r2SCAN meta-GGA predicts that hexagonal copper(III) fluoride (CuF3) [P6/mmm] has a net moment of 0.0 μB per atom.
r2SCAN meta-GGA gives triclinic NaLi3TeO5 [P-1] a net moment of 0.0 μB per atom.
r²SCAN+rVV10 predicts that NbTe2IBr5 [P-1] has a net moment of 0.0 μB per atom.
r2SCAN meta-GGA predicts that tetragonal Ac2RuZn [P4/mmm] has a net moment of 0.1 μB per atom.
r²SCAN+rVV10 predicts that orthorhombic PbZnIn2Se4 [Cmc21] has a net moment of 0.0 μB per atom.
Experimentally, UAuBi2 (P4/nmm) has a saturation moment per atom of 0.3125 μB (1.8 K, spontaneous magnetization along the easy axis). r2SCAN meta-GGA gives tetragonal UAuBi2 [P4/nmm] (remark: the magnetic order is undecided) a net moment of 0.7 μB per atom.
HSE06 hybrid DFT predicts that trigonal copper antimony ditelluride (CuSbTe2) [P3m1] has a net moment of 0.0 μB per atom.
r2SCAN meta-GGA predicts that LuSc2ReC4 [Immm] has a net moment of 0.0 μB per atom.
r2SCAN meta-GGA gives monoclinic calcium monofluorophosphate (CaPO3F) [Cc] a net moment of 0.0 μB per atom.
r2SCAN meta-GGA gives CdPdF4 [P21/c] a net moment of 0.0 μB per atom.
r2SCAN meta-GGA predicts that Th2RhAu [P21/m] has a net moment of 0.0 μB per atom.
r2SCAN meta-GGA predicts that orthorhombic LuNiCd5 [Cmcm] has a net moment of 0.0 μB per atom.
rev-vdW-DF2 predicts that orthorhombic germanium monoselenide (GeSe) [Imm2] has a net moment of 0.0 μB per atom.
r2SCAN meta-GGA predicts that Y2CoGe2 [C2/m] has a net moment of 0.1 μB per atom.
r2SCAN meta-GGA gives orthorhombic TlCuMnO2 [Ima2] a net moment of 0.0 μB per atom.
r2SCAN meta-GGA predicts that post-perovskite CaPtO3 has a net moment of 0.0 μB per atom.
r2SCAN meta-GGA gives tetragonal CeIrPN [P4/nmm] a net moment of 0.0 μB per atom.
r2SCAN meta-GGA predicts that orthorhombic Na3AuO2 [Ibam] has a net moment of 0.0 μB per atom.
DFT (PBE) gives tetragonal ZrFe2Si2 [I4/mmm] a net moment of 0.0 μB per atom.
r²SCAN+rVV10 predicts that tetragonal CoFeMoO6 [P42nm] has a net moment of 0.0 μB per atom.
r²SCAN+rVV10 gives orthorhombic LaIr [Cmcm] a net moment of 0.0 μB per atom.
r²SCAN+rVV10 gives cubic RbBaSb [F-43m] a net moment of 0.0 μB per atom.
DFT (PBEsol) predicts that rhombohedral sodium trioxovanadate(V) (NaVO3) [R-3] has a net moment of 0.0 μB per atom.
r²SCAN+D4 gives monoclinic PHCl8 [Cm] a net moment of 0.0 μB per atom.